Formula	Symmetry	Theory	Result	measured
As3Co4Ge	Pm, No. 6	r²SCAN	rigidity modulus 95.6 GPa; tensile modulus 242 GPa; Poisson's ratio σ 0.26; density 8.51 g/cc; bulk modulus (K) 170 GPa; universal anisotropy index A^U 0.31	-
NiPtTi2	Pmmn, No. 59	r²SCAN	rigidity modulus 48.6 GPa; tensile modulus 133 GPa; Poisson's ratio σ 0.37; density 9.73 g/cc; bulk modulus (K) 171 GPa; universal anisotropy index A^U 4.7	-
B4Rh5Sr2	Fmmm, No. 69	r²SCAN	rigidity modulus 87 GPa; tensile modulus 221 GPa	-
Cu2PdGa	P4/mmm	r²SCAN	rigidity modulus 43.9 GPa; tensile modulus 121 GPa; Poisson's ratio σ 0.37; density 9.68 g/cc; bulk modulus (K) 160 GPa; universal anisotropy index A^U 2.3	-
PdPo	P6_3/mmc, No. 194	r²SCAN	rigidity modulus 24 GPa; tensile modulus 65 GPa	-
C6H8Cl4N4Pd	P2_1/c, No. 14	r2SCAN+rVV10	rigidity modulus 9.9 GPa; tensile modulus 26.3 GPa; Poisson's ratio σ 0.32; density 2.35 g/cc; bulk modulus (K) 19.0 GPa; universal anisotropy index A^U 7.2	-
GaMoSc	Imma, No. 74	r²SCAN	rigidity modulus 71.1 GPa; tensile modulus 182 GPa; Poisson's ratio σ 0.28; density 6.63 g/cc; bulk modulus (K) 136 GPa; universal anisotropy index A^U 0.29	-
AgCrSe2	P63/mmc	r²SCAN	rigidity modulus 15.8 GPa; tensile modulus 43.8 GPa; Poisson's ratio σ 0.38; density 5.78 g/cc; bulk modulus (K) 56.8 GPa; universal anisotropy index A^U 17	AgCrSe2 (R3m): bulk modulus 57.8 GPa (roughly, at room temperature, from ultrasonic speeds of sound)
Ru2Si2TaZr	Pm, No. 6	r²SCAN	rigidity modulus 109 GPa; tensile modulus 282 GPa; Poisson's ratio σ 0.30; density 9.66 g/cc; bulk modulus (K) 230 GPa; universal anisotropy index A^U 0.38	-
S3Zr2	C2/m, No. 12	r²SCAN	rigidity modulus 50 GPa; tensile modulus 125 GPa	-
NiPt4Rh4	I4/mmm, No. 139	r²SCAN	rigidity modulus 113 GPa; tensile modulus 296 GPa; Poisson's ratio σ 0.30; density 16.2 g/cc; bulk modulus (K) 251 GPa; universal anisotropy index A^U 0.28	-
GaGe2Y2	Immm, No. 71	r²SCAN	rigidity modulus 47 GPa; tensile modulus 117 GPa	-
C4ScTa4	I4/m, No. 87	r²SCAN	rigidity modulus 171 GPa; tensile modulus 416 GPa	-
Sc2Fe3Al	P63/mmc	r²SCAN	rigidity modulus 67.3 GPa; tensile modulus 166 GPa; Poisson's ratio σ 0.23; density 5.15 g/cc; bulk modulus (K) 103 GPa; universal anisotropy index A^U 0.09	-
CrFeP2	Pmc2_1, No. 26	r²SCAN	rigidity modulus 130 GPa; tensile modulus 302 GPa; Poisson's ratio σ 0.16; density 5.87 g/cc; bulk modulus (K) 146 GPa; universal anisotropy index A^U 0.18	-
AlIrMnTi	I-4m2, No. 119	r²SCAN	rigidity modulus 68.7 GPa; tensile modulus 181 GPa; Poisson's ratio σ 0.32; density 9.28 g/cc; bulk modulus (K) 164 GPa; universal anisotropy index A^U 3.9	-
Ba6Bi2NP	P2_1/c, No. 14	r2SCAN+rVV10	rigidity modulus 15.0 GPa; tensile modulus 39.1 GPa; Poisson's ratio σ 0.30; density 5.59 g/cc; bulk modulus (K) 33.2 GPa; universal anisotropy index A^U 0.45	-
Nb2W5	R-3m, No. 166	r²SCAN	rigidity modulus 118 GPa; tensile modulus 309 GPa	-
Co9LaSi4	I4/mcm, No. 140	r²SCAN	rigidity modulus 78.0 GPa; tensile modulus 206 GPa; Poisson's ratio σ 0.32; density 7.49 g/cc; bulk modulus (K) 191 GPa; universal anisotropy index A^U 0.38	-
Ba4SrCa2	R-3m	r²SCAN	rigidity modulus 7.1 GPa; tensile modulus 17.5 GPa; Poisson's ratio σ 0.23; density 3.04 g/cc; bulk modulus (K) 10.8 GPa; universal anisotropy index A^U 2.1	-
La2O11Th4	Cm, No. 8	r²SCAN	rigidity modulus 72 GPa; tensile modulus 188 GPa	-
AuBi2Pd9	P4/mmm, No. 123	r²SCAN	rigidity modulus 40.2 GPa; tensile modulus 111 GPa; Poisson's ratio σ 0.38; density 13.1 g/cc; bulk modulus (K) 152 GPa; universal anisotropy index A^U 0.93	-
CuLi3Ni4	Pmna, No. 53	r²SCAN	rigidity modulus 50 GPa; tensile modulus 130 GPa	-
BeO	F-43m	r2SCAN+rVV10	rigidity modulus 166 GPa; tensile modulus 401 GPa	BeO (P63mc): Young's modulus 400 GPa (ceramic, hot pressed); BeO (wurtzite, P63mc): shear modulus 165.33 GPa (298 K, Hill average from single-crystal constants, ultrasonic pulse)